Simulation summary

1. L21 TiCu2Al, at 4 GPa: LDA volume 12.5 Å³/atom; vs expt.: TiCu2Al (Fm-3m) at ambient pressure: volume = 13.66 Å³/atom (diffraction)
2. C14 ScRu2: r²SCAN volume 16.1 Å³/atom
3. C1 N1 Ti2 (R-3m): GGA-PBE volume 9.9 Å³/atom
4. H2 Ni1 Rb2 (I4/mmm): r²SCAN volume 22.1 Å³/atom